Calculated properties

Within r2SCAN+rVV10, CoCr3Te8 (C2/m) is found to have a magnitude of ms(Co) with SOC of 0.34 μB, a magnitude of ms(Cr) with SOC of 3.01 μB and a magnitude of ms(Te) with SOC of 0.13 μB. Within r2SCAN, ZrMn6Ge5Sb (P-6m2) is found to have a formation energy of -0.2 eV/atom. Zn15Pb2Ge13Si2As32 (P-4) was studied in HSE06, where its volume per atom equals 23 Å³ per atom. pseudowollastonite-type SrGeO3 was studied in r2SCAN, where its high-frequency edge of the phonon DOS equals 895 cm⁻¹, its first moment of the normalized phonon density of states equals 346 cm⁻¹, its Debye temperature from the mean phonon frequency equals 663 K, its maximum phonon gap equals 208 cm⁻¹, its zero-point vibrational energy equals 64.3 meV atom⁻¹ and its mass-specific isochoric heat capacity at 298 K equals 0.463 J/g·K. Hf2CI2 (P-3m1) was studied in r2SCAN, where its computed bandgap energy equals 0.0 eV. Within r2SCAN, Y4SiS3 (Pm-3m) is found to have an electronic density of states at the Fermi level N(EF) of 0.30 per eV per atom. Co4Ge3Sb6Se3 (R-3) was studied in HSE06, where its computed lowest direct bandgap equals 0.76 eV. Sr2P2Se6 (R-3) was studied in r2SCAN+rVV10, where its single-layer thickness (outermost atoms, center to center) equals 3.46 Å, its layer strain upon isolation from the bulk equals -0.4 %, its interlayer distance in the bulk crystal equals 6.68 Å and its shortest interlayer contact equals 3.83 Å. CsPuVCl6 (P312) was studied in HSE06, where its highest Pu on-site moment magnitude within atom-centered spheres equals 4.70 μB and its highest V on-site moment magnitude within atom-centered spheres equals 2.50 μB. Si2H2Cl4 (P21/c) was studied in PBEsol+D3, where its volume per atom equals 21 Å³ per atom. Within HSE06+SOC, the aluminum phosphide/In0.25Ga0.75P interface on a (001) GaP substrate is found to have a conduction band offset of the second layer with respect to the first layer of 0.516 eV, a valence band offset of the first layer with respect to the second layer of -0.698 eV, a computed band gap of the first layer of 2.204 eV and a computed band gap of the second layer of 2.022 eV. Within r2SCAN+U, MgMnVF6 (P42nm) is found to have a Pugh ratio (K/G) of 2.84, a longitudinal acoustic velocity of 6.36 km s⁻¹, a transverse acoustic velocity of 3.12 km s⁻¹, an average sound velocity of 3.50 km s⁻¹, a T_Debye of 453 K and a κ_min of 1.3 W m-1 K-1. A pair made of zirconium-site silicon and hydrogen in an interstitial position in monoclinic ZrO2 (P21/c) was studied in r2SCAN (remark: a level of Si_Zr–H_i may be missing), where its charge-state transition level (+/-) referenced to the VBM equals 2.73 eV. Within r2SCAN+rVV10, Rb2CeSnS4 (P2/m) is found to have an electron density-of-states effective mass of 25 m_e, a Nc at 300 K of 3.1e+21 cm⁻³, a spacing of the two lowest CBs of 0.00 eV, a hole effective mass mh* of 1.2 m_e, a density of states effective mass of holes of 2.1 m_e and a Nv at 300 K of 7.8e+19 cm⁻³. Within r2SCAN, Al2B3P5 (Imm2) is found to have a crystallographic density Dx of 2.710 g cm⁻³, a mean nearest-neighbour distance of 2.046 Å, a lattice constant a of 3.427 Å, a b-axis lattice constant of 17.72 Å, a unit-cell parameter c of 4.868 Å and an average Al-site bond length (4 nearest neighbors) of 2.311 Å. Within r2SCAN, La2SrIn (P4/mmm) is found to have an average vF of 2.055 10⁵ m/s, a free-carrier plasma energy averaged over all directions of 2.689 eV, a Drude plasma frequency for light polarized in the basal plane of 3.145 eV, a c-axis Drude plasma frequency of 1.381 eV, a direction-averaged ρλ of 19.18 10⁻¹⁶ Ω m² and an in-plane ρ0 × λ (⊥ c) of 14.36 10⁻¹⁶ Ω m². Sr2MnWO6 (P21/c) was studied in r2SCAN+U, where its net magnetization equals 0.0 μ_B/atom. Within r2SCAN, Pb(HF2)2 (Fddd) is found to have a volume per atom of 13 Å³ per atom. Within HSE06, a pair made of calcium-site sodium and fluorine-site oxygen in CaF2 (Fm-3m) is found to have a charge-state transition level (-/2-) referenced to the VBM of 5.25 eV and a charge-state transition level (-/2-) under the CBM of 4.20 eV. Within r2SCAN, Mg2Pd9Sb (P4/mmm) is found to have a formation energy of -0.4 eV/atom. Within r2SCAN, TlVOBr3Cl (P1) (remark: doubtful: it includes the strain energy of another functional's geometry) is found to have a formation energy of -1.4 eV/atom. LaPdGaSi (R3m) was studied in TASK, where its electronic DOS in a window of about ±0.2 eV centered on the Fermi energy equals 0.349 states/eV per atom and its average vF equals 6.561 10⁵ m/s. Sr2YCu2NiO7 (Ima2) was studied in r2SCAN+U, where its formation energy equals -2.2 eV/atom. Cu2AuF8 (P-1) was studied in r2SCAN+U+rVV10, where its computed Eg (with SOC) equals 0.00 eV. Mercury-site indium (site 3 of 4) in Hg4Zn3Se2Te5 (Cm) (on 1 of 12 sublattice sites) was studied in r2SCAN, where its computed ε(lowest unoccupied) − ε(highest occupied) equals 0.000 eV. In the lab, Ta0.5Hf0.5N0.5O1.5 (alloy, P21/c) shows a smallest direct gap of 2.66 eV (diffuse reflectance) and a band gap of 2.27 eV (diffuse reflectance). Within r2SCANh, HfTaO3N (P21) is found to have a computed lowest direct bandgap of 4.15 eV, a computed Eg (with SOC) of 4.06 eV, a crystallographic density Dx of 10.52 g cm⁻³ and a formation energy with respect to competing phases of 53 meV atom⁻¹. Within r2SCAN, SrNiIrAl5 (Imm2) is found to have an average Bader charge of Sr of 1.36 e, an average Bader charge of Ni of -3.53 e, an average Bader charge of Ir of -4.60 e and an average Bader charge of Al of 1.35 e. Within r2SCAN with HSE06 band edges, a missing cobalt atom in BiCoSe (P213) (remark: further charges may be stable) is found to have a charge-state transition level (+/-) referenced to the VBM of 0.40 eV and a charge-state transition level (+/-) under the CBM of 0.42 eV. Hf5NbN6 (C2/m) was studied in r2SCAN, where its main component Vzz of the EFG tensor at Nb equals -0.95 ×10²¹ V/m², its asymmetry parameter η of the Nb EFG tensor equals 0.27, its magnitude of the Nb quadrupole coupling constant equals 7.36 MHz and its highest Nb NQR frequency equals 1.22 MHz. La2MgPd4Sb3 (P-4m2) was studied in r2SCAN, where its stiffness coefficient c11 equals 144 GPa, its stiffness coefficient c12 equals 54.8 GPa, its stiffness coefficient c13 equals 85.0 GPa, its stiffness coefficient c33 equals 125 GPa, its stiffness coefficient c44 equals 27.5 GPa and its stiffness coefficient c66 equals 31.7 GPa. Within r2SCAN, LiV64Si31C32 (P-6m2) is found to have a volume per atom of 11 Å³ per atom. Within HSE06+SOC, electron transport in CdI2-type HfSe2 is found to have a thermoelectric power at 600 K and a carrier density of 1e+18 cm⁻³ of -679 μV K⁻¹, a thermoelectric power at 600 K and a carrier density of 1e+19 cm⁻³ of -481 μV K⁻¹, a thermoelectric power at 600 K and a carrier density of 1e+20 cm⁻³ of -288 μV K⁻¹ and a thermoelectric power at 600 K and a carrier density of 1e+21 cm⁻³ of -120 μV K⁻¹.